Laboratory data

formula	unit cell volume (lab-measured) [Å³]
C8H16Au2N8NiO8 (P-1, 43 atoms per cell, 293 K, diffraction)	534.5
ZnS (wurtzite, P63mc, 4 atoms per cell)	80.2
Na6CoS4 (P63mc, 22 atoms per cell, diffraction)	472.8
CeSiBO5 (P31, Z = 3, diffraction)	272.3
Ca2P2O7 (P41, 88 atoms per cell, diffraction)	1079
CoO (NaCl type, Fm-3m, 8 atoms per cell, 295 K)	77.21
Yb2Ge2O7 (cubic pyrochlore, Fd-3m, 88 atoms per cell, single crystal, 300 K, x-ray diffraction)	949.8
AlPO4 (high-quartz, P6422, Z = 3, high-temperature form)	242
YbNi2 (cubic Laves phase C15, Fd-3m, Z = 8, 300 K, powder XRD)	357.4
Sr2CoWO6 (I4/m, Z = 2, powder XRD)	248.7
Ca3Ga4O9 (Cmm2, Z = 6, diffraction)	1285
PuP (rocksalt, Fm-3m, 8 atoms per cell, in equilibrium with phosphorus)	179.8
ZrS (NaCl type, Fm-3m, Z = 4, at 1:1 composition, vacancies on both sublattices)	143.9
Ca2MgSi2O7 (akermanite, P-421m, Z = 2, single crystal, X-ray diffraction)	307.5
C7H10O6 (P21, Z = 2, 293 K, diffraction)	418.9
FeRh (B2 (CsCl-type), Pm-3m, 2 atoms per cell)	26.73
NaClO3 (P213, Z = 4, diffraction)	284.9
TbB2 (AlB2 type, P6/mmm, Z = 1)	36.35
LaNiO2 (infinite-layer tetragonal, P4/mmm, 4 atoms per cell, 300 K, powder XRD)	52.69
V2CuH14C2N2O4F8 (P-1, Z = 1, 100 K, diffraction)	298.1
Na6Be8O11 (P-1, 25 atoms per cell, diffraction)	266
CuH3C5SIN3 (P21/c, Z = 4, 293 K, diffraction)	872.5
YFeO3 (Pnma, Z = 4, powder XRD)	224.6
Na14Mn2O9 (P-3, Z = 1, diffraction)	360.2